In the lab, NiSi (Pnma) shows a Sommerfeld coefficient of 1.73 mJ/(mol K²). In the lab, NiSi (orthorhombic, Pnma) shows a density of 5.97 g/cm³ (calculated from X-ray lattice constants). With DFT-r2SCAN, we obtain for B20 NiSi (P2$_1$3, no. 198) an E$_{hull}$ of 108 meV per atom, a cohesive energy of 5.03 eV atom⁻¹, an electronic density of states at the Fermi level N(E$_F$) of 0.30 per eV per atom, a γ$_{bare}$ of 1.44 mJ/(mol K²) and a mass per unit volume of 6.48 g cm⁻³.

Calculations on Ru$_{19}$Dy$_5$P$_{12}$ (P$\bar{6}$2m, no. 189) with DFT-r2SCAN yield an E$_{hull}$ of 0.0 meV per atom, an electronic density of states at the Fermi level N(E$_F$) of 0.42 per eV per atom, a γ$_{bare}$ of 35.6 mJ/(mol K²) and a mass per unit volume of 9.72 g cm⁻³.

With DFT-r2SCAN, we obtain for PdNiY$_4$ (C2/c, no. 15) an E$_{hull}$ of 75 meV per atom, a cohesive energy of 4.58 eV atom⁻¹, an electronic density of states at the Fermi level N(E$_F$) of 1.05 per eV per atom, a γ$_{bare}$ of 14.88 mJ/(mol K²) and a mass per unit volume of 5.64 g cm⁻³.

With DFT-r2SCAN, we obtain for Zn$_3$Rh$_2$Ti$_2$ (C2/m, no. 12) an E$_{hull}$ of 70 meV per atom, a cohesive energy of 4.07 eV atom⁻¹, an electronic density of states at the Fermi level N(E$_F$) of 0.41 per eV per atom, a γ$_{bare}$ of 6.72 mJ/(mol K²) and a mass per unit volume of 8.01 g cm⁻³.

Calculations on GaSc$_2$Ge (P2$_1$/m, no. 11) with DFT-r2SCAN yield an E$_{hull}$ of 3 meV per atom, a cohesive energy of 4.52 eV atom⁻¹, an electronic density of states at the Fermi level N(E$_F$) of 0.62 per eV per atom, a γ$_{bare}$ of 5.88 mJ/(mol K²) and a mass per unit volume of 4.96 g cm⁻³.

With r2SCAN+rVV10, we obtain for Pd$_4$AgTe$_8$ (F$\bar{4}$3m, no. 216) an E$_{hull}$ of 83 meV per atom, a cohesive energy of 3.39 eV atom⁻¹, an electronic density of states at the Fermi level N(E$_F$) of 0.54 per eV per atom, a γ$_{bare}$ of 16.5 mJ/(mol K²), a mass per unit volume of 7.23 g cm⁻³ and a formation energy with SOC of -0.240 eV atom⁻¹.

Calculations on ZnScY$_2$O (P4/mmm, no. 123) with DFT-r2SCAN yield an E$_{hull}$ of 56 meV per atom, a cohesive energy of 4.74 eV atom⁻¹, an electronic density of states at the Fermi level N(E$_F$) of 0.44 per eV per atom, a γ$_{bare}$ of 5.20 mJ/(mol K²) and a mass per unit volume of 5.20 g cm⁻³.

With DFT-r2SCAN, we obtain for Zn$_4$AuZr$_5$ (P4/mmm, no. 123) an E$_{hull}$ of 28 meV per atom, a cohesive energy of 4.13 eV atom⁻¹, an electronic density of states at the Fermi level N(E$_F$) of 0.40 per eV per atom, a γ$_{bare}$ of 9.4 mJ/(mol K²), a mass per unit volume of 8.14 g cm⁻³ and a formation energy with SOC of -0.356 eV atom⁻¹.

Calculations on AlRuHf (P$\bar{6}$2m, no. 189) with DFT-r2SCAN yield an E$_{hull}$ of 89 meV per atom, a cohesive energy of 6.09 eV atom⁻¹, an electronic density of states at the Fermi level N(E$_F$) of 0.66 per eV per atom, a γ$_{bare}$ of 4.68 mJ/(mol K²), a mass per unit volume of 10.2 g cm⁻³ and a formation energy with SOC of -0.676 eV atom⁻¹.

Calculations on CrMoWV (F$\bar{4}$3m, no. 216) with DFT-r2SCAN yield an E$_{hull}$ of 96 meV per atom, a cohesive energy of 5.43 eV atom⁻¹, an electronic density of states at the Fermi level N(E$_F$) of 0.62 per eV per atom, a γ$_{bare}$ of 5.88 mJ/(mol K²), a mass per unit volume of 11.17 g cm⁻³ and a formation energy with SOC of 0.016 eV atom⁻¹.

Calculations on RhNbMnSe$_4$ (Cm, no. 8) with DFT-r2SCAN yield an E$_{hull}$ of 84 meV per atom, a cohesive energy of 4.37 eV atom⁻¹, an electronic density of states at the Fermi level N(E$_F$) of 0.26 per eV per atom, a γ$_{bare}$ of 4.34 mJ/(mol K²) and a mass per unit volume of 6.49 g cm⁻³.

Calculations on CdPdCe (P$\bar{6}$2m, no. 189) with DFT-r2SCAN yield an E$_{hull}$ of 0.0 meV per atom, a cohesive energy of 3.71 eV atom⁻¹, an electronic density of states at the Fermi level N(E$_F$) of 0.88 per eV per atom, a γ$_{bare}$ of 6.24 mJ/(mol K²) and a mass per unit volume of 8.54 g cm⁻³.

With r2SCAN+rVV10, we obtain for CrGeOS (Imm2, no. 44) an E$_{hull}$ of 459 meV per atom, a cohesive energy of 4.31 eV atom⁻¹, an electronic density of states at the Fermi level N(E$_F$) of 0.37 per eV per atom, a γ$_{bare}$ of 3.48 mJ/(mol K²) and a mass per unit volume of 4.25 g cm⁻³.

Calculations on Ti$_3$Mg (P$\bar{6}$m2, no. 187) with DFT-r2SCAN yield an E$_{hull}$ of 103 meV per atom, a cohesive energy of 3.84 eV atom⁻¹, an electronic density of states at the Fermi level N(E$_F$) of 0.87 per eV per atom, a γ$_{bare}$ of 8.24 mJ/(mol K²) and a mass per unit volume of 3.78 g cm⁻³.

Calculations on Y2Ga2Al (C2/m) with DFT-r2SCAN yield an E$_{hull}$ of 14 meV per atom, a cohesive energy of 4.20 eV atom⁻¹, an electronic density of states at the Fermi level N(E$_F$) of 0.47 per eV per atom, a γ$_{bare}$ of 5.60 mJ/(mol K²) and a mass per unit volume of 5.26 g cm⁻³.

With DFT-r2SCAN, we obtain for IrNi$_3$La$_2$Ge$_4$ (P$\bar{4}$m2, no. 115) an E$_{hull}$ of 15 meV per atom, a cohesive energy of 5.19 eV atom⁻¹, an electronic density of states at the Fermi level N(E$_F$) of 0.49 per eV per atom, a γ$_{bare}$ of 11.5 mJ/(mol K²), a mass per unit volume of 8.93 g cm⁻³ and a formation energy with SOC of -0.746 eV atom⁻¹.

With r2SCAN+rVV10, we obtain for BaTe$_5$ (Cmmm, no. 65) an E$_{hull}$ of 112 meV per atom, a cohesive energy of 3.07 eV atom⁻¹, an electronic density of states at the Fermi level N(E$_F$) of 0.48 per eV per atom, a γ$_{bare}$ of 6.72 mJ/(mol K²), a mass per unit volume of 6.43 g cm⁻³ and a formation energy with SOC of -0.610 eV atom⁻¹.

Calculations on Rh3Zn2Ge2 (R-3m) with DFT-r2SCAN yield an E$_{hull}$ of 83 meV per atom, a cohesive energy of 4.29 eV atom⁻¹, an electronic density of states at the Fermi level N(E$_F$) of 0.47 per eV per atom, a γ$_{bare}$ of 7.77 mJ/(mol K²) and a mass per unit volume of 9.41 g cm⁻³.

Calculations on Al$_5$Zn (P4/mmm, no. 123) with DFT-r2SCAN yield an E$_{hull}$ of 14 meV per atom, a cohesive energy of 3.22 eV atom⁻¹, an electronic density of states at the Fermi level N(E$_F$) of 0.32 per eV per atom, a γ$_{bare}$ of 4.50 mJ/(mol K²) and a mass per unit volume of 3.53 g cm⁻³.

With DFT-r2SCAN, we obtain for Ni2In-type NiMnGe an E$_{hull}$ of 39 meV per atom, a cohesive energy of 4.21 eV atom⁻¹, an electronic density of states at the Fermi level N(E$_F$) of 0.31 per eV per atom, a γ$_{bare}$ of 2.16 mJ/(mol K²) and a mass per unit volume of 7.89 g cm⁻³.

With DFT-r2SCAN, we obtain for Zn$_4$AgSc$_5$ (P4/mmm, no. 123) an E$_{hull}$ of 0.0 meV per atom, a cohesive energy of 3.27 eV atom⁻¹, an electronic density of states at the Fermi level N(E$_F$) of 0.74 per eV per atom, a γ$_{bare}$ of 17.4 mJ/(mol K²) and a mass per unit volume of 5.26 g cm⁻³.

Calculations on Mn$_4$C (Pm$\bar{3}$m, no. 221) with DFT-r2SCAN yield an E$_{hull}$ of 0.0 meV per atom, a cohesive energy of 4.18 eV atom⁻¹, an electronic density of states at the Fermi level N(E$_F$) of 0.42 per eV per atom, a γ$_{bare}$ of 4.95 mJ/(mol K²) and a mass per unit volume of 6.02 g cm⁻³.

With DFT-r2SCAN, we obtain for Nd2Ir7 (R-3m) (remark: 4f levels left out) an E$_{hull}$ of 17 meV per atom, an electronic density of states at the Fermi level N(E$_F$) of 0.84 per eV per atom, a γ$_{bare}$ of 17.91 mJ/(mol K²), a mass per unit volume of 16.8 g cm⁻³ and a formation energy with SOC of -0.523 eV atom⁻¹.

With r2SCAN+rVV10, we obtain for Ti$_4$ZrTe$_8$ (R$\bar{3}$m, no. 166) an E$_{hull}$ of 71 meV per atom, a cohesive energy of 4.36 eV atom⁻¹, an electronic density of states at the Fermi level N(E$_F$) of 0.44 per eV per atom, a γ$_{bare}$ of 13.5 mJ/(mol K²), a mass per unit volume of 6.16 g cm⁻³ and a formation energy with SOC of -0.836 eV atom⁻¹.